{"compound": "zinc telluride", "space_group": "F-43m, No. 216", "system": "under 4 GPa pressure", "method": "DFT-PBE", "calculated band gap [eV]": 1.65, "experiment": "ZnTe (cubic, F-43m) at ambient pressure: band gap = 2.26 eV (300 K)"}
{"compound": "Ga2AlP3", "space_group": "I-4m2", "method": "RPBE", "calculated band gap [eV]": 1.74}
{"compound": "Cs2SiP2", "space_group": "Ibam", "method": "DD-r2SCANH with spin-orbit coupling", "calculated band gap [eV]": 2.57}
{"compound": "ordered Cd0.5Hg0.5S", "space_group": "P-4m2, No. 115", "method": "DFT-HSE06", "calculated band gap [eV]": 0.93}
{"compound": "ordered ZnI1.5Cl0.5", "space_group": "C2, No. 5", "method": "DFT-HSE06", "calculated band gap [eV]": 4.15}
{"compound": "Al6As5P (10-10)", "space_group": "P31m, No. 157", "system": "thickness t = 12.0 Å", "method": "DFT-PBE", "calculated band gap [eV]": 1.60}
{"compound": "Sc3InC", "space_group": "Pm-3m", "system": "on the lattice of Ti3InC", "method": "rev-vdW-DF2", "calculated band gap [eV]": 0.00}
{"compound": "AuInY", "space_group": "P-62m, No. 189", "method": "DFT-r2SCAN", "calculated band gap [eV]": 0.00}
{"compound": "BBrO", "space_group": "P41, No. 76", "method": "DFT-HSE06", "calculated band gap [eV]": 5.63}
{"compound": "rock-salt CaO", "space_group": "Fm-3m", "system": "+1.2% biaxial strain in the (001) plane", "method": "GW (G₀W₀@LDA)", "calculated band gap [eV]": 6.10, "experiment": "unstrained CaO (Fm-3m): band gap = 7.0 eV"}
{"compound": "MoP", "space_group": "P-6m2", "system": "(11-20) surface, 4.9 Å film", "method": "PW91", "calculated band gap [eV]": 0.00, "experiment": "bulk MoP (P-6m2): band gap = 0 eV (a metal, no gap)"}
{"compound": "perovskite KZnF3", "space_group": "Pm-3m", "method": "GLLB-SC", "calculated band gap [eV]": 7.05}